r2SCAN run on Al4NP3 (space group Amm2) finished: volume per atom = 17.6 Å^3/atom
HSEsol run on Ba2S3 (space group I41md) finished: volume per atom = 27.8 Å^3/atom
r2SCAN+rVV10 run on EuNa4Ge2Te6 (space group C2) finished: volume per atom = 31.2 Å^3/atom
r2SCAN+rVV10 run on Sn3As4 (space group P-43m) finished: volume per atom = 27.5 Å^3/atom
r2SCAN+rVV10 run on AmTlS2 (space group R-3m) finished: volume per atom = 26.6 Å^3/atom
PBE+D3 run on HgCs2Se2 (space group Pbam) finished: volume per atom = 40.7 Å^3/atom [measured: volume 39.83 Å³/atom (100 K, diffraction)]
HSE06 run on HfCaBaO4 (space group Cmcm) finished: volume per atom = 15.0 Å^3/atom
SCAN run on LiLuNiSi (space group F-43m) finished: volume per atom = 14.0 Å^3/atom